r2SCAN predicts that SrCa(O2)2 (space group C2) has a P<sub>sp</sub> of 1.4 μC cm⁻², a ferroelectric switching barrier (upper bound) of 36.4 meV per atom, an upper bound on the polar well depth of 34.7 meV per atom, an upper limit on the intrinsic ferroelectric switching field E<sub>sw</sub> of 1171 MV/cm and an E<sub>nonpolar</sub> − E<sub>polar</sub> of 34.7 meV per atom. r2SCAN predicts that Al<sub>4</sub>B<sub>3</sub>As<sub>7</sub> (space group Imm2, no. 44) (remark: doubtful) has an electron effective mass m* of 0.30 m₀. r2SCAN predicts that CsC<sub>4</sub>O<sub>2</sub>N<sub>2</sub>H<sub>3</sub>S (space group C2/m, no. 12) has an electron density-of-states effective mass of 7.5 m₀, a 300 K effective density of conduction-band states N<sub>C</sub> of 5.2e+20 per cm³, an energy of the next conduction band above the lowest one of 0.09 eV, an effective hole mass of 3.0 m₀, a hole DOS mass m<sub>dh</sub> of 3.3 m₀ and an effective density of states for holes at T = 300 K of 1.5e+20 per cm³. r2SCAN gives Al<sub>3</sub>CrSc<sub>3</sub>Si<sub>2</sub> (space group P-62m, no. 189) a net spin moment of 0.0 μB per atom. r2SCAN predicts that Mo<sub>3</sub>V<sub>3</sub>Ge<sub>2</sub> (space group R32, no. 155) has an interband part of Im ε(ω) at a photon energy of 3 eV of 26 and an interband part of Im ε(ω) at a photon energy of 5 eV of 8.8. r2SCAN predicts that SnPt<sub>4</sub>Pd<sub>2</sub> (space group P1, no. 1) has a Pd 4d projected DOS at the Fermi level (states/eV per Pd atom) of 0.83, a Pt 5d projected DOS at the Fermi level (states/eV per Pt atom) of 1.09, a Sn 5s projected DOS at the Fermi level (states/eV per Sn atom) of 0.083 and a Sn 5p projected DOS at the Fermi level (states/eV per Sn atom) of 0.17. HSE06 predicts that the (100) facet of xenotime-type LuAsO<sub>4</sub> (outermost layer O, subsurface LuAsO<sub>2</sub>, from the bulk band edges) has an E<sub>vac</sub> − E<sub>CBM</sub> of 3.2 eV. HSE06 predicts that CdSr<sub>2</sub>As<sub>2</sub> (space group Cmc2<sub>1</sub>, no. 36) has a calculated direct gap E<sub>g</sub>^dir of 1.28 eV and a calculated electronic band gap E<sub>g</sub> with SOC included of 1.22 eV. r²SCAN+rVV10 gives Zn<sub>2</sub>CuF<sub>8</sub> (space group P-1, no. 2) an energy above hull (E<sub>hull</sub>) of 114 meV per atom, an atomisation energy per atom of 3.27 eV per atom and a ρ<sub>calc</sub> of 4.60 g/cm^3. PET-OMat-S (machine-learned potential) gives ordered AlP<sub>0.2</sub>Sb<sub>0.8</sub> (space group R3m, no. 160) a G<sub>Hill</sub> of 29.35 GPa, a Hill-averaged Young's modulus of 74.30 GPa, a c<sub>11</sub> of 95.62 GPa, a c<sub>12</sub> of 33.80 GPa, a c<sub>13</sub> of 27.27 GPa and a c<sub>33</sub> of 107.9 GPa. r2SCAN gives Mn<sub>8</sub>NbZr<sub>3</sub> (space group Cm, no. 8) a first-neighbor distance r(Mn–Mn) of 2.50 angstrom, a minimum niobium–manganese bond distance d<sub>min</sub> of 2.91 angstrom and a minimum zirconium–manganese bond distance d<sub>min</sub> of 2.92 angstrom. r2SCAN gives Mn2AlSi2 (space group C2/m) an E<sub>f</sub> of -0.2 eV per atom. PBEsol predicts that CoZrSi (space group Cmcm, no. 63) (remark: doubtful: it relaxed to a cell whose proportions differ from the given one's by over 8%) has a density of states N(E) averaged over approximately E<sub>F</sub> ± 0.4 eV of 0.606 states/eV per atom. r2SCAN gives BaNiGa (space group P213) a density of electronic states at ε<sub>F</sub> of 0.71 per eV per atom. HSE06 predicts that TiBi<sub>2</sub>O<sub>5</sub> (space group Cmc2<sub>1</sub>, no. 36) has a calculated direct gap E<sub>g</sub>^dir of 3.89 eV. r2SCAN predicts that Ga<sub>9</sub>Ir<sub>3</sub>Y<sub>2</sub> (space group Cmcm, no. 63) has an intraband plasma frequency of 3.54 eV, a Fermi-surface rms average of v<sub>F</sub> of 5.68 ×10⁵ m/s, a ρλ of 23.6 ×10⁻¹⁶ Ω m², a plasma frequency along the direction where it is lowest of 2.75 eV, a Drude plasma energy (maximum over directions) of 3.88 eV and a product of bulk resistivity and mean free path (ρ<sub>0λ</sub>) along the optimal axis of 19.4 ×10⁻¹⁶ Ω m². r2SCAN gives ZnAg<sub>2</sub> (space group C2/c, no. 15) an average volume of silver atoms by Bader partitioning of 17.4 Å^3 and an average volume of zinc atoms by Bader partitioning of 13.8 Å^3. HSE06 predicts that Sn<sub>2</sub>InAg (space group P4/mmm, no. 123) has an average volume per atom of 25 Å^3/atom. r²SCAN+rVV10 predicts that Cu(C<sub>4</sub>H<sub>4</sub>N<sub>2</sub>)(SCN) (space group P2<sub>1</sub>, no. 4) has an average volume per atom of 11 Å^3/atom. When Cu(C4H4N2)(SCN) (P21) is measured, the volume is 12.08 Å³/atom (293 K, diffraction). r2SCAN gives NiFe (space group Pmma, no. 51) a mean Bader charge on iron atoms of 0.36 e and a mean Bader charge on nickel atoms of -0.36 e. r2SCAN gives Li on Ga's site in amorphous Ga2O3 (mean over sites, Fermi level at the valence band's top, against bcc Li and α-Ga) (remark: the same calculation in HSE06 failed its lab check; a learned potential made the glass) a defect formation energy E<sub>f</sub> in the 0 charge state of 3.28 eV, a defect formation energy E<sub>f</sub> in the -1 charge state of 4.05 eV and a defect formation energy E<sub>f</sub> in the -2 charge state of 4.66 eV. r²SCAN+rVV10 predicts that a film of fcc Ag (111) on cubic CdS (111)A, coincidence cell 3 (remark: this method failed a lab check: work of separation) has a W<sub>sep</sub> of 0.894 J/m^2. r2SCAN predicts that Mn<sub>4</sub>ThYGe<sub>4</sub> (space group P4/mmm, no. 123) has an E<sub>f</sub> of -0.6 eV per atom. optB86b-vdW gives a (100) thin film of CsHSe (about 10 Å thick (on the ordered crystal's own axes)) an E<sub>vac</sub> − E<sub>CBM</sub> of 1.8 eV.